Computed values

compound	space group	system	theory	remark	result	expt.
cubic ZnTe	F-43m	+1% biaxial strain in the (001) plane	DFT-PBEsol	-	harmonic average of the effective mass of holes over crystal directions 0.179 m_0; shear modulus (VRH average) 24.02 GPa; E_Hill 62.12 GPa; strain energy 0.696 meV per atom; Voigt-Reuss-Hill Poisson ratio ν_VRH 0.293	unstrained ZnTe (F-43m): shear modulus = 23.5 GPa, Poisson's ratio = 0.3 (isotropic average of measured elastic constants); unstrained ZnTe (zincblende, F-43m): hole mass = 0.65 m_e (300 K), Young's modulus = 64 GPa (isotropic polycrystal average)
tetragonal Al2GaBN4	I-42m	+1.6% biaxial strain in the (100) plane	rVV10	-	harmonic average of the effective mass of holes over crystal directions 0.593 m_0	-
delafossite ScCuO2	R-3m	+3% biaxial strain in the (10-10) plane	DFT-PBEsol	doubtful	harmonic average of the effective mass of holes over crystal directions 0.933 m_0	-
tetragonal AlSc3N4	I4/mmm	-	optB88-vdW	-	harmonic average of the effective mass of holes over crystal directions 0.333 m_0	-
tetragonal Pt2Ti2GeSi	P-4m2	-	DFT-PBEsol	-	harmonic average of the effective mass of holes over crystal directions 0.698 m_0; shear modulus (VRH average) 69.18 GPa; E_Hill 183.3 GPa; single-crystal elastic constant C11 280.5 GPa; single-crystal elastic constant C12 98.88 GPa	-
tetragonal SnPbF2Cl2	P4mm	-	DFT-r2SCAN	doubtful	harmonic average of the effective mass of holes over crystal directions 1.161 m_0	-
tetragonal YPO4	-	-	rSCAN	-	harmonic average of the effective mass of holes over crystal directions 2.760 m_0	-
trigonal SnHfS3Se	P3m1	-1.2% uniaxial strain along [1-100]	DFT-PBEsol	doubtful: the gap is so narrow that the bands may be inverted	harmonic average of the effective mass of holes over crystal directions 0.293 m_0	-
zinc-blende BP	F-43m	at 20 GPa	PBE+D3	-	harmonic average of the effective mass of holes over crystal directions 0.287 m_0	-
rhombohedral WTiLi2F12	R-3m	-	PBE+D3(BJ)	doubtful	harmonic average of the effective mass of holes over crystal directions 6.022 m_0	-
zinc-blende CdSe	-	+1% biaxial strain in the (001) plane, other dimensions held	GLLB-SC	-	harmonic average of the effective mass of holes over crystal directions 0.235 m_0	unstrained CdSe (P63mc): hole mass = 0.6 m_e (density-of-states)
trigonal Ca6Sb3Br2Cl	P31m	-	LAK	doubtful	harmonic average of the effective mass of holes over crystal directions 0.854 m_0	-
zinc-blende ZnSe	-	-	DFT-PBEsol	-	harmonic average of the effective mass of holes over crystal directions 0.216 m_0; shear modulus (VRH average) 28.78 GPa; E_Hill 75.25 GPa; single-crystal elastic constant C11 88.94 GPa; single-crystal elastic constant C12 53.06 GPa	hole mass = 0.6 m_e (density-of-states), shear modulus = 29.1 GPa, Young's modulus = 70.3 GPa, C11 = 89.5 GPa (cubic, single crystal, 300 K, ultrasonic), C12 = 48.81 GPa (single crystal)
orthorhombic SnGe2SiO8	Pmmm	-	DFT-PBE	-	harmonic average of the effective mass of holes over crystal directions 1.547 m_0; Γ-point frequency of the computational cell's topmost phonon branch 852.7 cm-1	-
cubic BAs	F-43m	+2.4% biaxial strain in the (001) plane	DFT (LDA)	-	harmonic average of the effective mass of holes over crystal directions 0.217 m_0	-
trigonal Mg2SrN2	P-3m1	-	DFT-PBEsol	-	harmonic average of the effective mass of holes over crystal directions 0.479 m_0; shear modulus (VRH average) 74.10 GPa; E_Hill 178.1 GPa; single-crystal elastic constant C11 195.1 GPa; single-crystal elastic constant C12 52.82 GPa	-